Simulation summary

According to evGW0, orthorhombic SrIn$_{2}$Te$_{2}$Se$_{2}$ (Cccm) has a calculated E$_{gap}$ of 2.66 eV.

According to hybrid DFT (HSE06), monoclinic NaB(OH)$_{4}$ (P2$_{1}$/c) has a calculated E$_{gap}$ of 7.15 eV.

At the hybrid DFT (HSE06) level, cubic LaFeAl$_{3}$ (Pm-3m) shows a calculated E$_{gap}$ of 0.00 eV.

At the DFT (r2SCAN) level, tetragonal Ti$_{2}$TaNi (P4/mmm) (at the lattice parameters of Ti$_{2}$MoNi) shows a calculated E$_{gap}$ of 0.00 eV.

At the DD-r²SCANH with spin-orbit coupling level, triclinic Ba$_{2}$Ti$_{11}$O$_{24}$ (P1) shows a calculated E$_{gap}$ of 4.85 eV.

According to r²SCAN+rVV10, CsLiZrCl6 (P-31c) has a calculated E$_{gap}$ of 4.20 eV.

According to hybrid DFT (HSE06), ErCuO3 (R-3c) (remark: not the ground state) has a calculated E$_{gap}$ of 0.00 eV.

At the r²SCAN+rVV10 level, orthorhombic Ba$_{2}$FeSbS$_{5}$ (Pnma) shows a calculated E$_{gap}$ of 1.33 eV. Measurements on Ba2FeSbS5 (Pnma) find a band gap of 0.95 eV (orthorhombic Pnma, powder, UV-vis-NIR absorption).

According to DD-r²SCANH, Cs2CuRhF6 (Fm-3m) has a calculated E$_{gap}$ of 2.87 eV.

At the hybrid DFT (HSE06) level, monoclinic Tl$_{2}$U$_{2}$HfSe$_{6}$ (C2/m) shows a calculated E$_{gap}$ of 0.68 eV.

According to BEEF-vdW, trigonal Ge$_{2}$Sb$_{2}$Te$_{5}$ (+1.5% shear deformation between [1-100] and [0001]) has a calculated E$_{gap}$ of 0.00 eV. In the lab, unstrained Ge2Sb2Te5 (hexagonal, P-3m1) shows an optical gap of 0.5 eV.

According to hybrid DFT (HSE06), rhombohedral ordered Mg$_{0.5}$Zn$_{0.5}$La$_{2}$Ag (R-3m) (ε = +1% along [0001], all other strain components zero) has a calculated E$_{gap}$ of 0.00 eV.

According to hybrid DFT (HSE06), orthorhombic Ru$_{3}$PtNi$_{2}$ (Pmma) has a calculated E$_{gap}$ of 0.00 eV.

At the hybrid DFT (HSE06) level, tetragonal CGe$_{2}$Pb$_{4}$Si (I-42m) shows a calculated E$_{gap}$ of 0.00 eV.

According to BLYP, monoclinic Ca$_{4}$PrO(BO$_{3}$)$_{3}$ (Cm) (remark: 4f levels left out) has a calculated E$_{gap}$ of 4.34 eV.

According to DFT (r2SCAN), Heusler LiAg$_{2}$Sn has a calculated E$_{gap}$ of 0.00 eV.